| Compound | Space group | System | Theory | Remark | Result | experimental value |
|---|---|---|---|---|---|---|
| TlAsSe₂ | R3m, no. 160 | - | PBEsol | - | V/N 25 Å3/atom | TlAsSe2 (P21/c): volume 27.29 Å³/atom (293 K, diffraction) |
| Ag₃Mg₂ | I4/mmm, no. 139 | - | r²SCAN+rVV10 | - | elongation of the Wulff shape 1.06; Wulff shape flatness 1; fraction of the Wulff shape covered by the predominant {hkl} family 36 %; weighted surface energy of the Wulff shape 1.172 J/m^2; formation energy of a 5 nm nanoparticle 0.008 eV/atom; Wulff crystal sphericity 0.95 | - |
| GaBNP | P3m1, no. 156 | - | optB88-vdW | - | theoretical energy band gap 0.6 eV | - |
| Sc4SnC2Bi | P-6m2 | - | r2SCAN | - | orbital-resolved DOS at EF for Sc 3d (eV⁻¹ per Sc atom) 0.68; orbital-resolved DOS at EF for Sn 5s (eV⁻¹ per Sn atom) 0.026; orbital-resolved DOS at EF for Sn 5p (eV⁻¹ per Sn atom) 0.31; orbital-resolved DOS at EF for C 2p (eV⁻¹ per C atom) 0.018; orbital-resolved DOS at EF for Bi 6s (eV⁻¹ per Bi atom) 0.014; orbital-resolved DOS at EF for Bi 6p (eV⁻¹ per Bi atom) 0.27 | - |
| IrRb₂Cl₂Br₄ | I4/mmm, no. 139 | - | BLYP | doubtful: the smearing may have much effect on the result | near-Fermi-level density of states (DOS, window half-width ≈ 0.2 eV) 0.936 states/eV per atom; spin polarization near EF -29.64 %; maximum local spin moment 0.336 μ_B | - |
| Y6CoCl10 | P-1 | - | r²SCAN+rVV10 shifted to the HSE06 gap | - | n(589 nm) at 29° from the b axis 1.92; principal refractive index at 589 nm (35° from a) 2.22; n(589 nm) at 47° from c 2.36 | - |
| BaLuCuSe3 | Cmcm | - | r²SCAN with spin–orbit coupling | - | energy separation between the VBM and the split-off band 0.23 eV; spin-orbit-induced spin splitting in the valence band 0.00 meV; valence-band spin-splitting coefficient α 0.00 eV Å; conduction-band spin splitting 0.00 meV; conduction-band spin-splitting coefficient α 0.00 eV Å | - |
| NiNb₂ | P6₃/mmc, no. 194 | - | SCAN+rVV10 | - | near-Fermi-level density of states (DOS, window half-width ≈ 0.2 eV) 1.215 states/eV per atom | - |
| Mn₂Na₃SbO₆ | C2/m, no. 12 | (010) facet, terminated by NaMn over 2 O | r²SCAN+U | - | tensile surface stress τ averaged over in-plane directions 1.0 N/m | - |
| orthorhombic gadolinium molybdate | - | - | r2SCAN | - | heat capacity per unit mass at constant volume and 298 K 0.402 kJ/(kg K) | - |
| ammonium cobalt Tutton salt ((NH₄)₂Co(SO₄)₂·6H₂O) | - | - | r²SCAN+U+rVV10 shifted to the HSE06 gap | - | refractive index at 589 nm nearly normal to the bc plane 1.53; b-axis refractive index at 589 nm 1.54; n(589 nm) at 7° from c 1.54 | refractive index 1.495 (monoclinic, at 589 nm, middle principal value) |
| Cs3NaAg2As2 | Pm | - | HSE06 | - | theoretical energy band gap 1.4 eV | - |
| junction between In₀.₅Al₀.₀₆₂₅Ga₀.₄₃₇₅As and InP, strained to InP (001) | - | - | HSE06 with spin–orbit coupling | - | CBO (InP relative to In₀.₅Al₀.₀₆₂₅Ga₀.₄₃₇₅As) 0.234 eV; VBO (In₀.₅Al₀.₀₆₂₅Ga₀.₄₃₇₅As relative to InP) 0.408 eV; theoretical band gap of In₀.₅Al₀.₀₆₂₅Ga₀.₄₃₇₅As 0.742 eV; theoretical band gap of InP 1.38 eV | - |
| sodium astatide | Fm-3m, no. 225 | - | r²SCAN+rVV10 | - | B/G 1.78; compressional wave velocity 2.35 km/s; transverse elastic wave velocity vt 1.33 km/s; average acoustic velocity 1.48 km/s; Debye temperature (ΘD) 134 K; minimum lattice contribution to the thermal conductivity 0.26 W/m-K | - |
| Sn₈CoY₄ | Pmm2, no. 25 | - | r2SCAN | - | maximum local moment m_max 0.71 μ_B; saturation magnetization 0.00 T; abs(P(EF)) 0.00 %; min(E_non-FM) − EFM -11 meV per magnetic atom | - |
| rutile-type palladium difluoride | P4₂/mnm, no. 136 | - | r2SCAN | - | maximum sphere-projected spin moment 1.33 μ_B; mean spin splitting ⟨ΔEs⟩ of the filled bands (topmost 1 eV) 0.067 eV; average spin splitting in the lowest 1 eV of unoccupied states 0.059 eV; total energy of the lowest non-AM ordering minus that of the lowest AM ordering 13 meV per magnetic atom | - |